PET-OMAD-S (machine-learned potential) run on rock-salt AgCl, under 4 GPa finished: average linear thermal expansion coefficient at room temperature = 13.57 10⁻⁶/K, average Grüneisen parameter at room temperature = 1.430, constant-pressure heat capacity (Cp) at room temperature = 49.16 J/(mol K), entropy at 298.15 K = 90.84 J/(mol K); vs measured: AgCl (Fm-3m) at ambient pressure: heat capacity 50.8 J/(mol K) (298.15 K, evaluated compilation), standard entropy 22.97 cal/(mol K) (298 K, low-temperature calorimetry); AgCl (cubic, Fm-3m) at ambient pressure: linear thermal expansion coefficient 30 10⁻⁶/K; AgCl (rock salt, Fm-3m) at ambient pressure: Grüneisen parameter 2.08 (300 K)
DFT-PBEsol run on CaGaGeH (P3m1) finished: entropy at 298.15 K = 107.52 J/(mol K)
PET-OMAD-S (machine-learned potential) run on L11 CuNi (R-3m, no. 166) finished: entropy at 298.15 K = 57.40 J/(mol K)
PET-MAD, quasi-harmonic to first order, at constant pressure (on a structure that the potential relaxed and DFT didn't) run on MoB2O6 (Pmn2_1, no. 31) finished: constant-pressure heat capacity at room temperature from a machine-learning potential = 139.5 J/(mol K)
DFT-PBEsol run on hexagonal LaBr3 finished: lowest zone-center optical phonon frequency (negative if imaginary) = 73.13 cm⁻¹, average linear thermal expansion coefficient at room temperature = 19.06 10⁻⁶/K, average Grüneisen parameter at room temperature = 1.303, constant-pressure heat capacity (Cp) at room temperature = 99.56 J/(mol K), entropy at 298.15 K = 173.08 J/(mol K); vs measured: linear thermal expansion coefficient 13.46 10⁻⁶/K (hexagonal, single crystal, along c), heat capacity 24.429 cal/(mol K) (298 K), standard entropy 177.82 J/(mol K) (298 K)
r2SCAN+rVV10, harmonic, at constant volume run on CsOH·2H2O (I4mm, no. 107) finished: Cv (r2SCAN, harmonic, T = 298 K) = 117.0 J/(mol K)
DFT-PBEsol run on BeZrSi (P63/mmc) finished: lowest zone-center optical phonon frequency (negative if imaginary) = 187.5 cm⁻¹, average linear thermal expansion coefficient at room temperature = 6.848 10⁻⁶/K, basal-plane linear expansion coefficient α⊥ at room temperature = 6.026 10⁻⁶/K, αc at room temperature = 8.491 10⁻⁶/K, average Grüneisen parameter at room temperature = 1.333, constant-pressure heat capacity (Cp) at room temperature = 58.44 J/(mol K)
PET-OMAD-S (machine-learned potential) run on palladinite (PdO) finished: lowest zone-center optical phonon frequency (negative if imaginary) = 157.3 cm⁻¹, average linear thermal expansion coefficient at room temperature = 5.683 10⁻⁶/K, basal-plane linear expansion coefficient α⊥ at room temperature = 5.342 10⁻⁶/K, αc at room temperature = 6.365 10⁻⁶/K, average Grüneisen parameter at room temperature = 1.014, constant-pressure heat capacity (Cp) at room temperature = 38.92 J/(mol K); vs measured: linear thermal expansion coefficient 6.7 10⁻⁶/K (tetragonal, along a, 293 to 1023 K), linear thermal expansion coefficient 7.7 10⁻⁶/K (tetragonal, along c, 293 to 1023 K), heat capacity 7.53 cal/(mol K) (298 K)
r2SCAN+rVV10, harmonic, at constant volume run on ThAc2O4I2 (I4/mmm, no. 139) finished: Cv (r2SCAN, harmonic, T = 298 K) = 198.9 J/(mol K)
DFT-PBEsol run on NaCl-type RbI finished: average linear thermal expansion coefficient at room temperature = 41.64 10⁻⁶/K, average Grüneisen parameter at room temperature = 1.625, constant-pressure heat capacity (Cp) at room temperature = 52.56 J/(mol K), entropy at 298.15 K = 118.26 J/(mol K); vs measured: linear thermal expansion coefficient 38.8 10⁻⁶/K (NaCl structure, 300 K, X-ray), Grüneisen parameter 1.511 (rock salt, single crystal, 298 K), heat capacity 53.2 J/(mol K) (298 K), standard entropy 118 J/(mol K) (cubic, 298 K)
PBEsol, quasi-harmonic to first order, at constant pressure run on ZrSb (P2_13, no. 198) finished: constant-pressure heat capacity at room temperature calculated with PBEsol = 49.0 J/(mol K)
PET-OMAD-S (machine-learned potential) run on ordered NaBr0.5Cl0.5 (P4/mmm, no. 123) finished: average linear thermal expansion coefficient at room temperature = 43.05 10⁻⁶/K, average Grüneisen parameter at room temperature = 1.779, constant-pressure heat capacity (Cp) at room temperature = 51.64 J/(mol K), entropy at 298.15 K = 80.74 J/(mol K)